DFT results

Calculations on thallium indium selenide (R3m) with r2SCAN+rVV10 yield a computed direct gap Eg^dir of 1.02 eV. Experimentally, TlInSe2 (TlSe type, I4/mcm) has a smallest direct gap of 1.36 eV (single crystal, forbidden direct transition fit, optical absorption). Calculations on strontium yttrium tantalate (I4/m) with HSE06 yield a computed direct gap Eg^dir of 5.52 eV, a mass per unit volume of 6.38 g/cm³ and a formation energy ΔEcp relative to the most competing phases of 16 meV/atom. Experimentally, Sr2YTaO6 (P21/c) has a band gap of 4.7 eV (powder, diffuse reflectance). Calculations on TlNbO₄ (P2/c) with HSE06 yield a computed direct gap Eg^dir of 3.68 eV. Calculations on KAlTe2 (I-4m2) with HSE06 yield a computed direct gap Eg^dir of 2.23 eV.